With LDA, we obtain for ZnAg2SiTe4 (space group I-42m) a mean atomic volume of 29 Å3/atom. With r²SCAN, we obtain for FePt2Zn (space group I4/mmm) an electric field gradient asymmetry η at the iron nucleus of 0.00, an EFG tensor eigenvalue Vzz for Zn of -1.39 ×10²¹ V/m², an electric field gradient asymmetry η at the zinc nucleus of 0.00, a Zn quadrupolar coupling constant CQ (absolute value) of 4.11 MHz and a highest zero-field quadrupole resonance frequency of the Zn nuclei of 1.23 MHz. With LDA, we obtain for GeSe2O6 (space group P21/c) (-0.5% biaxial strain in the (100) plane) a calculated smallest direct gap of 4.062 eV. Experimentally, unstrained GeSe2O6 (P21/c) has a band gap of 5.27 eV (powder, optical diffuse reflectance). With r2SCAN+rVV10, we obtain for RbYTiS4 (rubidium yttrium titanium sulfide) (space group P2_1/m) an effective hole mass parallel to b of 0.53 m0, a hole effective mass at 4 degrees from the crystallographic a direction of 4.7 m0 and a hole effective mass at 4° from the normal to the ab plane of 14 m0. With r²SCAN, we obtain for ZrTaC2 (zirconium tantalum carbide) (space group R-3m) an electrical resistivity due to phonon scattering at 300 K in the direction of highest conductivity, calculated with r²SCAN of 15.88 μΩ cm. With r2SCAN+U, we obtain for Cu5Na2Si4O14 (space group P-1) a formation energy relative to the convex hull of 13 meV atom⁻¹ and a density of 3.94 g/cc. With PBEsol, we obtain for RbLaO2 (rubidium lanthanum oxide) (space group R-3m) a softest optical mode frequency at q = 0 (negative if unstable) of 62.18 1/cm, a mean clamped-ion dielectric constant of 3.839, a directionally averaged long-wavelength refractive index of 1.959 and a birefringence (ne − no) of -0.164. With HSE06, we obtain for the (1 1 0) face of MgTaRh2 intermetallic (space group P4/mmm) (film 4.3 angstroms in thickness) a calculated electronic band gap of 0.0 eV. With r2SCAN with spin–orbit coupling, we obtain for SrPdP2O8 (space group C2/c) a valence-band spin splitting of 0.00 meV, a valence-band spin-splitting constant of 0.00 eV Å, a SOC-induced conduction-band spin splitting of 0.00 meV and a linear spin-splitting coefficient of the conduction band of 0.00 eV Å. Calculations on TlInSn2Br6 (space group R3) with r2SCAN+rVV10 yield a valence-band separation Ev1 − Ev2 of 0.21 eV. With r2SCAN+U, we obtain for ZnMnIn2F6 (zinc manganese indium fluoride) (space group Fm-3m) a bulk modulus B0 of 79 GPa. Calculations on MgCd7Ga intermetallic (space group Fmm2) with WC (remark: doubtful: it includes the strain energy of another functional's geometry) yield a formation enthalpy of 0.0 eV atom⁻¹. With r²SCAN, we obtain for CaLa2B10O19 (space group C2) a La quadrupolar coupling constant CQ (absolute value) of 49.7 MHz and a highest zero-field quadrupole resonance frequency of the La nuclei of 10.5 MHz. Calculations on L10 PdMn (space group P4/mmm) (600 K) with r²SCAN yield a median MFP of heat-carrying phonons of 6.6 nm, a median heat-carrier speed of 2.3 km/s and a median phonon scattering time for heat-carrying modes of 3.1 ps. Calculations on Rb2ScPaS4 (space group P2/m) with r2SCAN+rVV10 yield a mean atomic volume of 26 Å3/atom. Calculations on La2Au4AlGe3 (lanthanum gold aluminum germanide) (space group P-4m2) with r²SCAN yield a DOS at EF of 0.33 per eV per atom.